At the r²SCAN+rVV10 level, AuGe5Te4 (space group Cm) shows an energy above the ground-state hull of 116 meV atom⁻¹, a cohesive energy per atom of 3.35 eV atom⁻¹, a N(E_F) of 0.23 per eV per atom, an unrenormalised electronic heat capacity coefficient of 5.3 mJ/(mol K²), a crystal density of 7.12 g/cm³ and a ΔE_f with SOC of 0.065 eV atom⁻¹.
According to r2SCAN, La2CrC2 (space group C2/m) has an energy above the ground-state hull of 79 meV atom⁻¹, a cohesive energy per atom of 5.47 eV atom⁻¹, a N(E_F) of 0.35 per eV per atom, an unrenormalised electronic heat capacity coefficient of 4.20 mJ/(mol K²) and a crystal density of 6.32 g/cm³.
According to r²SCAN+rVV10, cubic SrPd4Bi12 (space group No. 204) has an energy above the ground-state hull of 17 meV atom⁻¹, a cohesive energy per atom of 3.23 eV atom⁻¹, a N(E_F) of 0.52 per eV per atom, an unrenormalised electronic heat capacity coefficient of 20.7 mJ/(mol K²), a crystal density of 10.34 g/cm³ and a ΔE_f with SOC of -0.234 eV atom⁻¹.
According to r2SCAN, orthorhombic AgZn3 (space group No. 63) has an energy above the ground-state hull of 10 meV atom⁻¹, a cohesive energy per atom of 1.85 eV atom⁻¹, a N(E_F) of 0.21 per eV per atom, an unrenormalised electronic heat capacity coefficient of 1.96 mJ/(mol K²) and a crystal density of 8.49 g/cm³.
According to r2SCAN, orthorhombic NaBaPt2Pb4 (space group No. 38) has an energy above the ground-state hull of 2 meV atom⁻¹, a cohesive energy per atom of 3.72 eV atom⁻¹, a N(E_F) of 0.33 per eV per atom, an unrenormalised electronic heat capacity coefficient of 6.16 mJ/(mol K²), a crystal density of 10.55 g/cm³ and a ΔE_f with SOC of -0.475 eV atom⁻¹.
At the r2SCAN level, tetragonal PtGaSi (space group No. 129) shows an energy above the ground-state hull of 0.0 meV atom⁻¹, a cohesive energy per atom of 4.97 eV atom⁻¹, a N(E_F) of 0.33 per eV per atom, an unrenormalised electronic heat capacity coefficient of 2.31 mJ/(mol K²), a crystal density of 9.75 g/cm³ and a ΔE_f with SOC of -0.568 eV atom⁻¹.
At the r2SCAN level, rhombohedral Mg4Au2Ge (space group No. 166) shows an energy above the ground-state hull of 103 meV atom⁻¹, a cohesive energy per atom of 2.91 eV atom⁻¹, a N(E_F) of 0.27 per eV per atom, an unrenormalised electronic heat capacity coefficient of 4.55 mJ/(mol K²), a crystal density of 6.77 g/cm³ and a ΔE_f with SOC of -0.406 eV atom⁻¹.
At the r²SCAN+rVV10 level, Pu3I3Cl5 (space group Amm2) shows an energy above the ground-state hull of 85 meV atom⁻¹, a cohesive energy per atom of 4.03 eV atom⁻¹, a N(E_F) of 0.90 per eV per atom, an unrenormalised electronic heat capacity coefficient of 23.3 mJ/(mol K²), a crystal density of 5.26 g/cm³ and a ΔE_f with SOC of -1.969 eV atom⁻¹.
At the r2SCAN level, rhombohedral Pt2CuGe4 (space group No. 166) shows an energy above the ground-state hull of 82 meV atom⁻¹, a cohesive energy per atom of 4.61 eV atom⁻¹, a N(E_F) of 0.36 per eV per atom, an unrenormalised electronic heat capacity coefficient of 5.95 mJ/(mol K²), a crystal density of 10.25 g/cm³ and a ΔE_f with SOC of -0.201 eV atom⁻¹.
At the r2SCAN level, Ca2RhPt3Ge4 (space group P-4m2) shows an energy above the ground-state hull of 3 meV atom⁻¹, a cohesive energy per atom of 5.07 eV atom⁻¹, a N(E_F) of 0.34 per eV per atom, an unrenormalised electronic heat capacity coefficient of 8.1 mJ/(mol K²), a crystal density of 9.57 g/cm³ and a ΔE_f with SOC of -0.838 eV atom⁻¹.
At the r2SCAN level, tetragonal YHf2Co2 (space group No. 139) shows an energy above the ground-state hull of 192 meV atom⁻¹, a cohesive energy per atom of 5.40 eV atom⁻¹, a N(E_F) of 0.58 per eV per atom, an unrenormalised electronic heat capacity coefficient of 6.80 mJ/(mol K²), a crystal density of 9.84 g/cm³ and a ΔE_f with SOC of -0.146 eV atom⁻¹.
At the r2SCAN level, hexagonal TiVAl (space group No. 194) shows an energy above the ground-state hull of 46 meV atom⁻¹, a cohesive energy per atom of 4.61 eV atom⁻¹, a N(E_F) of 0.39 per eV per atom, an unrenormalised electronic heat capacity coefficient of 2.76 mJ/(mol K²) and a crystal density of 4.47 g/cm³.
At the r2SCAN level, SrSc2Pd9 (space group R-3m) shows an energy above the ground-state hull of 178 meV atom⁻¹, a cohesive energy per atom of 4.48 eV atom⁻¹, a N(E_F) of 0.76 per eV per atom, an unrenormalised electronic heat capacity coefficient of 21.5 mJ/(mol K²) and a crystal density of 8.83 g/cm³.
According to r²SCAN+rVV10, monoclinic MnNb2Se6 (space group No. 12) has an energy above the ground-state hull of 61 meV atom⁻¹, a cohesive energy per atom of 4.53 eV atom⁻¹, a N(E_F) of 0.05 per eV per atom, an unrenormalised electronic heat capacity coefficient of 1.08 mJ/(mol K²) and a crystal density of 5.92 g/cm³.
At the r2SCAN level, cubic Laves phase YbIr2 shows an energy above the ground-state hull of 0.0 meV atom⁻¹, a cohesive energy per atom of 6.16 eV atom⁻¹, a N(E_F) of 1.95 per eV per atom, an unrenormalised electronic heat capacity coefficient of 13.80 mJ/(mol K²), a crystal density of 17.57 g/cm³ and a ΔE_f with SOC of -0.779 eV atom⁻¹.
At the r²SCAN+U+rVV10 level, monoclinic Tl3Mn2Br8 (space group No. 12) shows an energy above the ground-state hull of 128 meV atom⁻¹, a N(E_F) of 0.35 per eV per atom, an unrenormalised electronic heat capacity coefficient of 10.7 mJ/(mol K²), a crystal density of 5.16 g/cm³ and a ΔE_f with SOC of -0.888 eV atom⁻¹.
At the r2SCAN level, Ca8Pd2Ag (space group Cm) shows an energy above the ground-state hull of 71 meV atom⁻¹, a cohesive energy per atom of 2.82 eV atom⁻¹, a N(E_F) of 0.68 per eV per atom, an unrenormalised electronic heat capacity coefficient of 17.6 mJ/(mol K²) and a crystal density of 3.05 g/cm³.
At the r2SCAN level, tetragonal Nb5RhIr4 (space group No. 123) shows an energy above the ground-state hull of 14 meV atom⁻¹, a cohesive energy per atom of 7.17 eV atom⁻¹, a N(E_F) of 0.77 per eV per atom, an unrenormalised electronic heat capacity coefficient of 18.2 mJ/(mol K²), a crystal density of 14.05 g/cm³ and a ΔE_f with SOC of -0.559 eV atom⁻¹.
At the r2SCAN level, orthorhombic Rh2SiAs (space group No. 26) shows an energy above the ground-state hull of 44 meV atom⁻¹, a cohesive energy per atom of 5.31 eV atom⁻¹, a N(E_F) of 0.15 per eV per atom, an unrenormalised electronic heat capacity coefficient of 1.44 mJ/(mol K²) and a crystal density of 8.71 g/cm³.
At the r²SCAN+rVV10 level, tetragonal AcTl2O (space group No. 129) shows an energy above the ground-state hull of 0.0 meV atom⁻¹, a cohesive energy per atom of 4.55 eV atom⁻¹, a N(E_F) of 0.29 per eV per atom, an unrenormalised electronic heat capacity coefficient of 2.76 mJ/(mol K²), a crystal density of 10.46 g/cm³ and a ΔE_f with SOC of -1.731 eV atom⁻¹.
According to r²SCAN+rVV10, Hg2TcF5 (space group C2/m) has an energy above the ground-state hull of 60 meV atom⁻¹, a cohesive energy per atom of 3.35 eV atom⁻¹, a N(E_F) of 0.11 per eV per atom, an unrenormalised electronic heat capacity coefficient of 2.08 mJ/(mol K²), a crystal density of 7.09 g/cm³ and a ΔE_f with SOC of -1.768 eV atom⁻¹.
At the r2SCAN level, cubic TiNbV4 (space group No. 216) shows an energy above the ground-state hull of 62 meV atom⁻¹, a cohesive energy per atom of 4.95 eV atom⁻¹, a N(E_F) of 1.65 per eV per atom, an unrenormalised electronic heat capacity coefficient of 23.28 mJ/(mol K²) and a crystal density of 6.40 g/cm³.
At the r2SCAN level, trigonal La9In3N2 (space group No. 164) shows an energy above the ground-state hull of 34 meV atom⁻¹, a cohesive energy per atom of 4.55 eV atom⁻¹, a N(E_F) of 0.64 per eV per atom, an unrenormalised electronic heat capacity coefficient of 21.3 mJ/(mol K²) and a crystal density of 6.64 g/cm³.
According to r2SCAN, tetragonal Ti3RuPd4 (space group No. 123) has an energy above the ground-state hull of 26 meV atom⁻¹, a cohesive energy per atom of 5.26 eV atom⁻¹, a N(E_F) of 0.47 per eV per atom, an unrenormalised electronic heat capacity coefficient of 8.96 mJ/(mol K²) and a crystal density of 9.26 g/cm³.
At the r2SCAN level, HfPd3 (space group Pm-3m) shows an energy above the ground-state hull of 16 meV atom⁻¹, a cohesive energy per atom of 5.53 eV atom⁻¹, a N(E_F) of 0.13 per eV per atom, an unrenormalised electronic heat capacity coefficient of 1.20 mJ/(mol K²), a crystal density of 13.1 g/cm³ and a ΔE_f with SOC of -0.866 eV atom⁻¹. Measurements on HfPd3 (P63/mmc) find a formation enthalpy of -354 kJ/mol (powder, direct synthesis calorimetry).
According to r2SCAN, cubic PuPt2 (space group No. 227) has an energy above the ground-state hull of 0.0 meV atom⁻¹, a cohesive energy per atom of 5.89 eV atom⁻¹, a N(E_F) of 0.90 per eV per atom, an unrenormalised electronic heat capacity coefficient of 6.33 mJ/(mol K²), a crystal density of 18.43 g/cm³ and a ΔE_f with SOC of -1.007 eV atom⁻¹. In experiments on it, the formation enthalpy is -190 kJ/mol, or -0.656 eV/atom (298 K, Knudsen effusion mass spectrometry).
At the r2SCAN level, hexagonal TiCoSi (space group No. 189) shows an energy above the ground-state hull of 22 meV atom⁻¹, a cohesive energy per atom of 5.43 eV atom⁻¹, a N(E_F) of 0.39 per eV per atom, an unrenormalised electronic heat capacity coefficient of 2.73 mJ/(mol K²) and a crystal density of 5.81 g/cm³.
According to r2SCAN, orthorhombic MoCuAl2 (space group No. 65) has an energy above the ground-state hull of 126 meV atom⁻¹, a cohesive energy per atom of 4.36 eV atom⁻¹, a N(E_F) of 0.36 per eV per atom, an unrenormalised electronic heat capacity coefficient of 3.36 mJ/(mol K²) and a crystal density of 6.21 g/cm³.
According to r2SCAN, orthorhombic HfCuZn2 (space group No. 63) has an energy above the ground-state hull of 23 meV atom⁻¹, a cohesive energy per atom of 3.52 eV atom⁻¹, a N(E_F) of 0.43 per eV per atom, an unrenormalised electronic heat capacity coefficient of 4.00 mJ/(mol K²), a crystal density of 10.27 g/cm³ and a ΔE_f with SOC of -0.222 eV atom⁻¹.
At the r2SCAN level, orthorhombic AgPdBrF2 (space group No. 63) shows an energy above the ground-state hull of 48 meV atom⁻¹, a cohesive energy per atom of 2.99 eV atom⁻¹, a N(E_F) of 0.23 per eV per atom, an unrenormalised electronic heat capacity coefficient of 2.75 mJ/(mol K²) and a crystal density of 6.63 g/cm³.
According to r2SCAN, cubic VFeRhZn (space group No. 216) has an energy above the ground-state hull of 116 meV atom⁻¹, a cohesive energy per atom of 4.29 eV atom⁻¹, a N(E_F) of 0.52 per eV per atom, an unrenormalised electronic heat capacity coefficient of 4.88 mJ/(mol K²) and a crystal density of 8.93 g/cm³.
According to r2SCAN, tetragonal CrFeNi2 (space group No. 123) has an energy above the ground-state hull of 83 meV atom⁻¹, a cohesive energy per atom of 4.37 eV atom⁻¹, a N(E_F) of 0.48 per eV per atom, an unrenormalised electronic heat capacity coefficient of 4.56 mJ/(mol K²) and a crystal density of 8.19 g/cm³.